La₃Ir₃Zn₂ [#63] by r2SCAN → mean atoms-in-molecules (AIM) charge on La 1.39 e, mean atoms-in-molecules (AIM) charge on Ir -1.49 e, mean atoms-in-molecules (AIM) charge on Zn 0.14 e
hexagonal InGaO₃ [#194], temperature: 300, bands: hse06, carriers: electrons, doping: 19 by AMSET (r²SCAN's bands fitted to HSE06's, with spin-orbit coupling) → electron mobility at 300 K (AMSET) 314 cm²/(V s), AMSET-calculated n-type mobility at 300 K along the axis with the second-highest mobility 314 cm²/(V s), fraction of electron scattering due to polar phonons in the pure crystal at 300 K 97 %, Fröhlich scattering rate for electrons in the pristine material at 300 K 22.1 per ps, μ_n from AMSET at 300 K and 10¹⁹ electrons/cm³ 188 cm²/(V s), n-type electrical conductivity from AMSET at a carrier density of 10¹⁹ cm⁻³ and T = 300 K 301 S/cm [experiment: InGaO3 (C2/m): electron mobility 10 cm²/(V s) (film, 4e+20 carriers per cm³, Hall mobility)]
I4/mmm TaNi2(001) on Fm-3m MgO(100) by r²SCAN+rVV10 → shortest nearest-neighbour distance across the interface 2.10 angstrom, interface dipole potential step ΔV 2.38 eV
a-Si₀.₇₅Zr₀.₁₆P₀.₀₉O₂.₀₄ by r²SCAN with HSE06's shift (remark: a learned potential made the glass) → calculated optical gap E_opt from Tauc extrapolation 6.335 eV, refractive index at 633 nm 1.547
Rb₃AlSe₃ [#12] by r²SCAN+rVV10 → electron effective mass at 7° from [101] 0.29 mₑ, b-axis electron effective mass 0.32 mₑ, [101̄]-direction electron mass 0.32 mₑ
Li₂BeSiTe₄ [#82] by r²SCAN+D3(BJ)-ATM → directionally averaged hole effective mass (harmonic mean) 0.378 mₑ
ScRuSn₄ [#140] by r2SCAN → ρλ along the worst axis 32.5 ×10⁻¹⁶ Ω m²
CsSrInCl₆ [#149] by PET-MAD-S 1.6 (machine-learned potential) → C44 6.79 GPa, Hill-averaged Poisson ratio 0.347, longitudinal sound velocity v_l (polycrystalline) 2.759 km s⁻¹, polycrystalline transverse sound velocity 1.336 km s⁻¹, Θ_D (elastic) 134.1 K
ZrTiAg [#129], (0 0 1) slab, 9.3 Å thick film by LDA → work function Φ 4.2 eV
Ca₂In₅Bi [#123] by r2SCAN → volume 27 Å³/atom
Li₃CuO₂F₂ [#65] by r2SCAN → energy separation from the first inflection point to the first maximum 0.4 eV
AsSe2 [C2/m] by r²SCAN + spin-orbit coupling (remark: The undoped crystal's own electrons and holes change the coefficient by 10 μV/K or more up to 10¹⁹ per cm³ at 900 K, and the second set's often at heavier doping and lower temperature too. Those values hang on the gap, and on giving electrons and holes the same relaxation time. r2SCAN usually makes a gap too narrow. HSE06 gives these bands a gap of 1.06 eV) → intrinsic conductivity per unit relaxation time (σ/τ) along the best-conducting principal axis at T = 600 K 0.020 ×10¹⁸ per Ω m s, intrinsic conductivity per unit relaxation time (σ/τ) along the best-conducting principal axis at T = 900 K 0.37 ×10¹⁸ per Ω m s, electrical conductivity divided by relaxation time (undoped, second-best conducting axis, 600 K) 0.012 ×10¹⁸ per Ω m s, electrical conductivity divided by relaxation time (undoped, second-best conducting axis, 900 K) 0.23 ×10¹⁸ per Ω m s, electrical conductivity divided by relaxation time (undoped, third-best conducting axis, 600 K) 0.0021 ×10¹⁸ per Ω m s, electrical conductivity divided by relaxation time (undoped, third-best conducting axis, 900 K) 0.042 ×10¹⁸ per Ω m s
Sc4Cu2AgGa [R-3m] by r2SCAN → unscreened Drude plasma energy 4.54 eV, minimum principal-axis bare plasma energy ħω_p,min 4.33 eV, lowest plasmon energy 12.92 eV, solar absorptance α_s (opaque) 47 %, luminous transmittance of a 10 nm thick film 40 %, spectral width of the indefinite-permittivity range 0.00 eV
R3m BaTiO₃(112̄0)/P4̄m2 HgCdTe₂(100) [zincblende (110)] by r²SCAN+rVV10 with HSE06 band edges → band offset VBM(BaTiO₃) − VBM(HgCdTe₂) -2.78 eV, band offset CBM(BaTiO₃) − CBM(HgCdTe₂) 0.454 eV
V₂MnRu₅ [#139] by r2SCAN → compression modulus 249 GPa
ordered Mg₀.₂₅Zn₀.₇₅O [#31], Li atom occupying a Mg lattice site (Li_{Mg}), in the growth limit that most favours this defect by r²SCAN with HSE06 band edges (remark: further charges may be stable) → formation energy with the Fermi level at midgap 0.69 eV
yttrium orthoniobate (YNbO₄) [#141] by PBEsol → volume 14 Å³/atom [experiment: YNbO4 (C2/c): volume 12.22 Å³/atom (diffraction)]
ordered ScZr₀.₅Ti₀.₅N₂ [#10] by r2SCAN → unscreened Drude plasma energy 5.61 eV, minimum principal-axis bare plasma energy ħω_p,min 5.34 eV, lowest plasmon energy 2.16 eV, spectral width of the transmission window above the plasmon 0.00 eV, plasmonic FOM (−Re ε/Im ε) at 633 nm 0.98, solar absorptance α_s (opaque) 42 %
SrPd [#62] by r2SCAN (remark: metallic, and in good metals electrons carry most of the heat) → K/μ 2.15, longitudinal elastic wave velocity (v_l) 3.45 km s⁻¹, transverse speed of sound 1.85 km s⁻¹, average elastic wave velocity v_m 2.06 km s⁻¹, θ_Debye 204 K, minimum lattice contribution to the thermal conductivity 0.44 W/m·K
VMnFeCo [#216] by r2SCAN → formation energy from the elements -0.2 eV/atom
I4/mmm Bi₂O₂Se(101)/P4₂/mnm TiO₂(110) by r²SCAN+rVV10 with HSE06 band edges → band offset VBM(Bi₂O₂Se) − VBM(TiO₂) 2.54 eV
BaIn2O4 [P21/c], N on O's site, site 4e at 0.46 0.6 0.19 by HSE06 → 0–0 transition energy for hole capture starting from charge state -1 1.62 eV, structural relaxation energy after a defect of charge -1 captures a hole 1.07 eV, average vibrational quantum for hole capture by a center of charge -1 41 meV, lower bound on the Huang–Rhys factor S for hole capture in charge state -1 26.1, classical barrier for nonradiative hole capture in charge state -1 0.07 eV
barium hexafluoroplumbate(IV) (BaPbF₆) [#148] by r2SCAN → modulus of rigidity (G) 24 GPa, modulus of elasticity 60 GPa
Mg₃Ga₂Cl₈ [#12] by HSE06 → calculated lowest direct bandgap 4.94 eV, calculated E_g^SOC 4.93 eV
InAl₂N₃ [#164], +0.8% uniaxial deformation along [112̄0] by r2SCAN → average lateral strain -0.169 %
Cd₂PCl [#115] by r²SCAN+rVV10 → net spin moment 0.0 μB/atom
neodymium diantimonide (NdSb₂) [#64] by r²SCAN+rVV10 → compression modulus 63 GPa
Bi₂YS₄Cl [#12], 1.5 GPa by r2SCAN → calculated bandgap 2.0 eV
Pd14CuBi [Amm2], neutral Cu-on-Pd antisite (site 6 of 7), 32-atom cell by r2SCAN → average outward displacement of the defect's nearest neighbors -0.029 angstrom, maximum atomic displacement in the host lattice 0.059 angstrom
Pr₂(HPO₃)₃·H₂O [#14], O vacancy (V_{O}), atomic position 4e: 0.34, 0.12, 0.8 by DD-RSH-CAM (remark: 4f levels left out) → trap level E_t − E_v (+2/0) 4.56 eV, trap depth E_c − E_t (+2/0) 5.25 eV
Na4IrO4 [C2/m] by MACE-MPA-0 (machine-learned potential) → volume 15 Å³/atom
C₁₃H₁₆N₄O₂ [#2] by r²SCAN + spin-orbit coupling → VB spin splitting 0.00 meV, linear-in-k valence-band spin-splitting parameter 0.00 eV Å, CB spin splitting 0.00 meV, spin-splitting coefficient α for conduction electrons 0.00 eV Å